According to r2SCAN with spin–orbit coupling, GaTiSe3 in Pnma has an orbital moments (spins along b, Ti) of -0.015 μB and an orbital moments (spins along c, Ti) of -0.013 μB.
At the r²SCAN level, D022 VPd3 shows a bulk modulus of 185 GPa. In experiments on VPd3 (alloy, Fm-3m), the bulk modulus is 179.7 GPa (ultrasonic sound velocities at 10 MHz).
At the r²SCAN level, the (001) surface of Sr2AgZn7 in P-4m2 (ending in Zn over 2 Zn and, on the other side, ending in Sr over Zn and AgZn) shows a mean surface energy of 1.00 J/m² and a mean tensile surface stress averaged over directions of -0.3 N/m.
According to r²SCAN, ZnSnSbP in Cc has a rms displacement along one axis (P, 0 K) of 5.0 pm, a rms displacement along one axis (P, 300 K) of 9.5 pm, a rms displacement along one axis (Zn, 0 K) of 4.8 pm, a rms displacement along one axis (Zn, 300 K) of 11.1 pm, a rms displacement along one axis (Sn, 0 K) of 3.9 pm and a rms displacement along one axis (Sn, 300 K) of 9.8 pm.